First-principles data

| Crystal | Space group | Case | Method | Remark | Result | measured |
|---|---|---|---|---|---|---|
| HfMoVC2 | R3m | - | GGA-PBEsol | - | lowest Γ-point phonon frequency excluding acoustic modes (imaginary reported as negative) 115.7 1/cm; phonon-limited in-plane resistivity ρab at 300 K 21.72 μΩ-cm; phonon resistivity ρph parallel to c at T = 300 K 23.43 μΩ-cm; electron-phonon coupling constant λ 0.325; electron mean free path λ (300 K) 8.081 nm | - |
| LiMgAgSn | F-43m | - | DFT-LDA | - | lowest Γ-point phonon frequency excluding acoustic modes (imaginary reported as negative) 119.9 1/cm | - |
| ordered Mg0.5Hg0.5S | P-4m2 | +2% isotropic strain within the (001) plane | GGA-PBEsol | - | lowest Γ-point phonon frequency excluding acoustic modes (imaginary reported as negative) 56.14 1/cm; direction-averaged lattice contribution to the thermal conductivity at 300 K 2.942 W/m-K; basal-plane (⊥ c) lattice thermal conductivity at T = 300 K 3.500 W/m-K; c-axis component of the lattice thermal conductivity tensor at 300 K 1.826 W/m-K; isotopically pure lattice thermal conductivity κ_pure at 300 K, averaged over x, y and z 2.980 W/m-K | - |
| Ga3Pt | Pm-3n | - | GGA-PBEsol | - | lowest Γ-point phonon frequency excluding acoustic modes (imaginary reported as negative) 44.15 1/cm | - |
| TiMo2 | I4/mmm | - | GGA-PBEsol | - | lowest Γ-point phonon frequency excluding acoustic modes (imaginary reported as negative) 222.9 1/cm; phonon-limited in-plane resistivity ρab at 300 K 6.822 μΩ-cm; phonon resistivity ρph parallel to c at T = 300 K 15.73 μΩ-cm; electron-phonon coupling constant λ 0.317; electron mean free path λ (300 K) 9.695 nm | - |
| Cs2AgInCl6 double perovskite | - | +2% axial strain along [111] at fixed cross-section | GGA-PBEsol | - | lowest Γ-point phonon frequency excluding acoustic modes (imaginary reported as negative) 32.81 1/cm | - |
| wurtzite ZnS | P63mc | - | GGA-PBEsol | - | lowest Γ-point phonon frequency excluding acoustic modes (imaginary reported as negative) 68.37 1/cm | - |
| SnSi3 | P3m1 | - | PET-OMat-S (machine-learned potential) | - | lowest Γ-point phonon frequency excluding acoustic modes (imaginary reported as negative) 73.94 1/cm | - |
| TaVN | P3m1 | - | PET-OMat-S (machine-learned potential) | - | lowest Γ-point phonon frequency excluding acoustic modes (imaginary reported as negative) 131.2 1/cm | - |
| Li2TaNbO6 | P4mm | - | GGA-PBE | - | lowest Γ-point phonon frequency excluding acoustic modes (imaginary reported as negative) 56.50 1/cm; average ε∞ 4.520 | - |
| ordered Mg0.5Zn0.5O | R-3m | +1.5% isotropic strain within the (11-20) plane | GGA-PBEsol | - | lowest Γ-point phonon frequency excluding acoustic modes (imaginary reported as negative) 143.9 1/cm; direction-averaged lattice contribution to the thermal conductivity at 300 K 8.587 W/m-K; basal-plane (⊥ c) lattice thermal conductivity at T = 300 K 9.314 W/m-K; isotopically pure lattice thermal conductivity κ_pure at 300 K, averaged over x, y and z 8.759 W/m-K | - |
| Al4PAsSb2 | I-42m | - | GGA-PBEsol | - | lowest Γ-point phonon frequency excluding acoustic modes (imaginary reported as negative) 80.10 1/cm; direction-averaged lattice contribution to the thermal conductivity at 300 K 28.41 W/m-K; basal-plane (⊥ c) lattice thermal conductivity at T = 300 K 30.85 W/m-K; c-axis component of the lattice thermal conductivity tensor at 300 K 23.52 W/m-K; isotopically pure lattice thermal conductivity κ_pure at 300 K, averaged over x, y and z 28.96 W/m-K | - |
| RhAgCu2 | P4/mmm | on the lattice of NiAgCu2 | GGA-PBEsol | - | lowest Γ-point phonon frequency excluding acoustic modes (imaginary reported as negative) 148.7 1/cm | - |
| antifluorite Mg2Sn | Fm-3m | +1.5% biaxial strain in the (001) plane | r²SCAN | - | lowest Γ-point phonon frequency excluding acoustic modes (imaginary reported as negative) 185.6 1/cm | - |
| Pb6ZnSe7 | R-3m | - | MACE-MPA-0 (machine-learned potential) | - | lowest Γ-point phonon frequency excluding acoustic modes (imaginary reported as negative) -45.08 1/cm | - |
| ScAlN2 | P3m1 | +2.4% biaxial strain in the (0001) plane | GGA-PBEsol | - | lowest Γ-point phonon frequency excluding acoustic modes (imaginary reported as negative) 233.5 1/cm; direction-averaged lattice contribution to the thermal conductivity at 300 K 58.06 W/m-K; basal-plane (⊥ c) lattice thermal conductivity at T = 300 K 57.84 W/m-K; c-axis component of the lattice thermal conductivity tensor at 300 K 58.52 W/m-K; isotopically pure lattice thermal conductivity κ_pure at 300 K, averaged over x, y and z 58.09 W/m-K | - |
| YSc2InN4 | Cmmm | - | PET-OMAD-S+D3(BJ) (machine-learned potential) | - | lowest Γ-point phonon frequency excluding acoustic modes (imaginary reported as negative) 135.6 1/cm | - |
| PrY | R-3m | - | PET-OMat-S (machine-learned potential) | not the ground state | lowest Γ-point phonon frequency excluding acoustic modes (imaginary reported as negative) 58.47 1/cm | - |
| LaAuGa | P63/mmc | - | PET-OMat-S (machine-learned potential) | - | lowest Γ-point phonon frequency excluding acoustic modes (imaginary reported as negative) 14.12 1/cm | - |
| RuTl2 | Fddd | - | GGA-PBEsol | - | lowest Γ-point phonon frequency excluding acoustic modes (imaginary reported as negative) -49.31 1/cm | - |
| W2CSi | R-3m | - | PET-OMat-S (machine-learned potential) | - | lowest Γ-point phonon frequency excluding acoustic modes (imaginary reported as negative) 89.45 1/cm | - |
| Ge2SnSe2Te | I4/mmm | - | MACE-MPA-0 (machine-learned potential) | - | lowest Γ-point phonon frequency excluding acoustic modes (imaginary reported as negative) -94.68 1/cm | - |
| half-Heusler ScNiSb | F-43m | - | GGA-PBEsol | - | lowest Γ-point phonon frequency excluding acoustic modes (imaginary reported as negative) 206.2 1/cm; direction-averaged lattice contribution to the thermal conductivity at 300 K 15.29 W/m-K; isotopically pure lattice thermal conductivity κ_pure at 300 K, averaged over x, y and z 15.78 W/m-K | thermal conductivity = 8.1 W/(m K) (295 K, measured total) |
| Nb2MoCN2 | P3m1 | - | GGA-PBEsol | - | lowest Γ-point phonon frequency excluding acoustic modes (imaginary reported as negative) 175.1 1/cm; phonon-limited in-plane resistivity ρab at 300 K 24.13 μΩ-cm; phonon resistivity ρph parallel to c at T = 300 K 68.14 μΩ-cm; electron-phonon coupling constant λ 0.178; electron mean free path λ (300 K) 10.22 nm | - |
| MgZnSe2 | P3m1 | +1.6% biaxial strain in the (0001) plane, other dimensions held | PET-OMAD-S+D3(BJ) (machine-learned potential) | - | lowest Γ-point phonon frequency excluding acoustic modes (imaginary reported as negative) 47.92 1/cm | - |
| kotulskite (PdTe) | P63/mmc | at 1 GPa | GGA-PBEsol | - | lowest Γ-point phonon frequency excluding acoustic modes (imaginary reported as negative) 80.06 1/cm; phonon-limited in-plane resistivity ρab at 300 K 24.79 μΩ-cm; phonon resistivity ρph parallel to c at T = 300 K 16.43 μΩ-cm; electron mean free path λ (300 K) 5.692 nm | PdTe (NiAs-type hexagonal, P63/mmc) at ambient pressure: resistivity = 61.7 μΩ cm (single crystal, 300 K, four-probe resistivity) |
| TaMoCO | P3m1 | - | GGA-PBEsol | - | lowest Γ-point phonon frequency excluding acoustic modes (imaginary reported as negative) 145.4 1/cm; phonon-limited in-plane resistivity ρab at 300 K 49.42 μΩ-cm; phonon resistivity ρph parallel to c at T = 300 K 182.9 μΩ-cm; electron-phonon coupling constant λ 1.385; electron mean free path λ (300 K) 1.887 nm | - |
| YAl2N3 | P-3m1 | - | GGA-PBEsol | - | lowest Γ-point phonon frequency excluding acoustic modes (imaginary reported as negative) 138.1 1/cm | - |
| fluorite-type SrF2 | - | under an applied pressure of 15 GPa | GGA-PBEsol | - | lowest Γ-point phonon frequency excluding acoustic modes (imaginary reported as negative) 299.7 1/cm; direction-averaged lattice contribution to the thermal conductivity at 300 K 30.01 W/m-K; isotopically pure lattice thermal conductivity κ_pure at 300 K, averaged over x, y and z 30.17 W/m-K | SrF2 (Fm-3m) at ambient pressure: thermal conductivity = 0.1 W/(cm K) |
| BeTaSi | P63/mmc | - | PET-OMAD-S (machine-learned potential) | - | lowest Γ-point phonon frequency excluding acoustic modes (imaginary reported as negative) 116.6 1/cm | - |
| K2O6IBr | Cm | - | GGA-PBEsol | - | lowest Γ-point phonon frequency excluding acoustic modes (imaginary reported as negative) 56.16 1/cm; average ε∞ 3.639; mean long-wavelength refractive index 1.908 | - |
| MoTaW2 | P4mm | - | SevenNet-0 (machine-learned potential) | - | lowest Γ-point phonon frequency excluding acoustic modes (imaginary reported as negative) 68.23 1/cm | - |